Calculated properties

According to r2SCAN+rVV10, TlLiO (Pmmn) has an energy above hull of 20 meV/atom, a cohesive energy of 3.60 eV/atom, a density of 7.74 g/cm³ and a formation energy with spin-orbit coupling of -1.290 eV/atom.
At the r2SCAN level, Zn₃Pt₄Ti (Pmma) shows a states at the Fermi level per eV per atom of its element (Ti 3d) of 0.79, a states at the Fermi level per eV per atom of its element (Pt 5d) of 0.15 and a states at the Fermi level per eV per atom of its element (Zn 3d) of 0.007.
According to PBEsol+SOC, Ba3IrO6 (C2/m) (-1.2% biaxial strain in the (010) plane) has a largest spin moment on one atom of 1.193 μB and a largest orbital moment on one atom, in size of 0.113 μB.
At the r2SCAN level, orthorhombic perovskite lanthanum yttrium oxide shows an electrons per atom (filled shells, O 2p) of 4.9 and a band centre from the valence band top (filled shells, O 2p) of -1.24 eV.
At the r2SCAN+U level, FeSr₂F₇ (P2₁/c) shows a vibrational free energy (50 K) of 47 meV/atom, a vibrational free energy (100 K) of 44 meV/atom, a vibrational free energy (200 K) of 32 meV/atom, a vibrational free energy (298 K) of 10 meV/atom, a vibrational free energy (600 K) of -96 meV/atom and a vibrational free energy (1000 K) of -295 meV/atom.
According to r2SCAN+rVV10, Rb3Ce2PuS6 (C2/m) has a site moments (Ce) of 1.00 μB and a site moments (Pu) of 4.74 μB.
At the HSE06 level, an Al dopant on a Ga site adjacent to a N dopant on an O site in β-gallium(III) oxide (C2/m) (remark: Al_Ga–N_O(+5) may not be converged; the host may rearrange around Al_Ga–N_O(+5)) shows a binding energy (positive if they attract) (Al_Ga(0) + N_O(+4) + h⁺ → Al_Ga–N_O(+5)) of 0.23 eV.
At the r2SCAN level, the (110) surface of MgSO4 (I41/amd) (11.6 Å film) shows a surface ionization energy of 8.32 eV.
At the HSE06 level, BeCuSCl (R3m) shows a calculated least direct gap of 4.15 eV.
According to MVS, PbGeSeTe (R3m) has a hole mass (harmonic mean over directions) of 0.165 m_e.
At the r2SCAN level, HgCa₃O₄ (Pmmn) shows a shear modulus of 27 GPa and a Young's modulus of 74 GPa.
At the r2SCAN level, SnMgAsP (I2₁2₁2₁) shows a density of 3.94 g/cm³, an energy above competing phases of 3 meV/atom and a cohesive energy of 3.21 eV/atom.
According to HISS, BaCsBr₃ (I4/mcm) (remark: doubtful) has a hole mass (harmonic mean over directions) of 1.826 m_e.
According to v2-sregTM, Zn₂AgPt₃ (P4/mmm) has a density of states within about 0.4 eV of the Fermi level of 0.297 states/eV per atom.
At the r2SCAN level, CuCeSi (P6₃/mmc) (remark: the magnetic order is undecided) shows a largest atomic moment of 0.93 μB, a magnetisation of 0.20 T, a size of the spin polarisation at Fermi level of 78 % and a lead of parallel spins over the best other order of 7 meV per magnetic atom. Measurements on it find an ordered moment of 1.25 μB (polycrystal, for Ce, 2.5 K, neutron powder diffraction) and a saturation moment per atom of 0.4 μB (powder, 4.2 K, magnetization to 35 T extrapolated to zero field).
According to r2SCAN, Hg substituting for In (site 1 of 2) in In2PbBr6 (R3) (1 in 8) has a substitution energy of 2.54 eV.
At the r2SCAN+U level, infinite-layer FeSrO₂ shows a shear modulus of 67.9 GPa, a Young's modulus of 170 GPa, a Poisson ratio of 0.26, a density of 5.25 g/cm³, a hydrostatic bulk modulus of 109 GPa and a universal anisotropy index of 0.95.
According to r2SCAN+U, Mo₄PaO₁₂ (I4/mmm) has a magnetisation of 0.26 T and a spin polarisation at Fermi level of 100 %.
According to r2SCAN, Ni₂SrAs₂ (I4/mmm) has a states at the Fermi level per eV per atom of its element (Sr 4d) of 0.39, a states at the Fermi level per eV per atom of its element (Ni 3d) of 0.78, a states at the Fermi level per eV per atom of its element (As 4s) of 0.032 and a states at the Fermi level per eV per atom of its element (As 4p) of 0.49.
At the PBEsol level, Ru4Al (I4/m) (remark: doubtful) shows a density of states within about 0.2 eV of the Fermi level of 1.216 states/eV per atom.
According to r2SCAN, In₃Pt₂Gd₃ (P-62m) has a states at the Fermi level per eV per atom of its element (Gd 5d) of 0.71, a states at the Fermi level per eV per atom of its element (Gd 4f) of 0.048, a states at the Fermi level per eV per atom of its element (Pt 5d) of 0.15, a states at the Fermi level per eV per atom of its element (In 5s) of 0.037 and a states at the Fermi level per eV per atom of its element (In 5p) of 0.48.
At the r2SCAN+rVV10 level, CePb₂K₃Se₆ (C2/m) shows a unscreened plasma energy of free electrons of 1.59 eV, a least unscreened plasma energy over polarisations of 0.16 eV, a lowest plasmon of 0.64 eV, a width of clear window above plasmon of 0.00 eV, a sunlight absorbed by an opaque piece of 77 % and a daylight through a 10 nm film of 77 %.
At the r2SCAN level, K₂B₄O₅(OH)₄·H₂O (P-1) shows a shear modulus of 14.3 GPa, a Young's modulus of 37.5 GPa, a Poisson ratio of 0.31, a density of 2.14 g/cm³, a hydrostatic bulk modulus of 33.3 GPa and a universal anisotropy index of 0.72.
At the r2SCAN + SOC level, electrons in cubic Na3Sb (Fm-3m) (remark: The undoped crystal's own electrons and holes change the coefficient by 10 μV/K or more up to 10¹⁸ per cm³ at 900 K, and the second set's often at heavier doping and lower temperature too. Those values hang on the gap, and on giving electrons and holes the same relaxation time. r2SCAN usually makes a gap too narrow. HSE06 gives these bands a gap of 0.96 eV) shows a Seebeck coefficient at 600 K (doping 1e+18 per cm³) of -526 μV/K, a Seebeck coefficient at 600 K (doping 1e+19 per cm³) of -330 μV/K, a Seebeck coefficient at 600 K (doping 1e+20 per cm³) of -152 μV/K and a Seebeck coefficient at 600 K (doping 1e+21 per cm³) of -48 μV/K.
At the HSE06 level, RhKSe₂ (R-3m) (+2% uniaxial strain parallel to [0001]) shows a calculated smallest direct gap of 2.015 eV, an energy relative to the unstrained cell of 1.649 meV/atom and a uniaxial stress, positive in tension of 1.224 GPa.
According to r2SCAN+rVV10, SrPtBi3 (Pmn21) has a resistivity times mean free path along worst axis of 26.8 ×10⁻¹⁶ Ω m².
According to HSE06, Zn3WN4 (Pmn21) has a least vertical distance from the electrons' band to the next, near its edge, in HSE06, up to 5 eV of 0.02 eV.
According to r2SCAN with HSE06 band edges, a H interstitial defect in Pd₂BaS₄ (P2₁/m) (growth conditions most conducive to defect formation) (remark: further charges may be stable) has a formation energy with Fermi level at valence band top (charge +1) of 0.21 eV, a formation energy with Fermi level at valence band top (charge 0) of 1.50 eV and a formation energy with Fermi level at valence band top (charge -1) of 2.75 eV.
According to r2SCAN+rVV10+SOC, C49 hafnium disilicide (Cmcm) (+1% biaxial strain parallel to (010)) has a calculated band gap of 0.00 eV. Measurements on unstrained HfSi2 (Cmcm) find a band gap of 0 eV (metallic, no gap).
At the PBEsol level, neutral Si on the Se site (site 1 of 2) in La₆SiP₂Se₃ (C2/m) (36-atom cell, chemical potentials of the pure elements) shows a defect formation energy of 3.13 eV.
At the r2SCAN+rVV10 level, Ag2HBr4 (P-1) shows a nearest neighbours (H–Br) of 1.46 Å and a nearest neighbours (Ag–Br) of 2.63 Å.
According to r2SCAN, Ir₃Rh₃Sc₂B₄ (P2/m) has an elastic constant (C44) of 138 GPa, an elastic constant (C55) of 132 GPa, an elastic constant (C66) of 132 GPa, an elastic constant (C15) of 0.1 GPa, an elastic constant (C25) of -2.5 GPa and an elastic constant (C35) of -4.1 GPa.